According to r2SCAN+U, SrMoSiO5 (C2/c) has a convex hull distance ΔE_hull of 2 meV atom⁻¹ and a density ρ of 4.72 g/cm3.
According to HSE, the Mn–C complex (Mn_Ga–C_N) in gallium mononitride (GaN) (remark: the host may rearrange around C_N(+3)) has an E_bind (positive means attraction) for p-type limit, E_F = E_v of 0.94 eV.
At the r2SCAN+rVV10 level, amorphous Se0.57Te0.37Ge0.06 (remark: a learned potential made the glass) shows a density ρ of 4.94 g/cm3.
At the r2SCAN+rVV10 with HSE06 band edges level, a F vacancy defect (Vac_F) in triclinic C13H8AgF3N2O3S2 (P-1, #2) (site 2i at 0.33 0.92 0.91) shows a ZPL for capture of a valence-band hole (initial charge state -1) of 2.93 eV, a Franck-Condon shift d_FC for capture of a hole by a center of charge -1 of 1.30 eV, an average phonon energy for hole capture in charge state -1 of 81 meV, a classical barrier for nonradiative hole capture in charge state -1 of 0.51 eV, a PL band maximum ħω_max for radiative capture of a VBM hole in charge state -1 of 1.63 eV and a photoluminescence linewidth at room temperature for recombination of a valence-band hole with the defect in charge state -1 of 0.80 eV.
According to r2SCAN+rVV10, monoclinic silver(I) nitrite (AgNO2) (C2, #5) has a convex hull distance ΔE_hull of 102 meV atom⁻¹, an E_coh of 3.60 eV/atom and a density ρ of 5.02 g/cm3. Measurements on AgNO2 (Imm2) find a density of 4.453 g/cm³ (298 K).
According to HSE06+BSE, triclinic CrBr2Cl (P1, #1) has an E_b (lowest direct exciton) of 2.042 eV and a lowest dipole-allowed exciton energy of 2.454 eV.
At the r2SCAN + SOC level, tetragonal FePd2Au2 (I4/mmm, #139) shows a magnetocrystalline anisotropy K of -1.36 MJ/m³ and a MAE of -0.66 meV per magnetic atom.
At the r2SCAN+rVV10 level, monoclinic Rb2B2Se7 (C2/c, #15) shows a cell volume per atom of 27.5 Å^3/atom. Measurements on it find a volume of 27.76 Å³/atom (diffraction).
According to r2SCAN+U, a (100) slab of rutile nickelous fluoride (outermost layer F, subsurface Ni) has a surface energy σ of 0.86 J m⁻².
According to r²SCAN, the 237Np Mössbauer spectrum of K2NaNpO4 (P2/m) has a Np isomer shift relative to NpAl2 of -32 mm/s.
At the r²SCAN level, tetragonal Sc4Rh3Au (P4/mmm, #123) shows a spectral width of the indefinite-permittivity range of 0.00 eV and an average imaginary part of the interband relative permittivity (800–2500 nm) of 34.
At the r²SCAN level, a neutral B vacancy defect (Vac_B) in orthorhombic BaB2S3O13 (Pnma, #62) (B-rich) shows a formation energy before geometry optimization of 11.29 eV and a total magnetic moment change ΔM of 1 μ_B.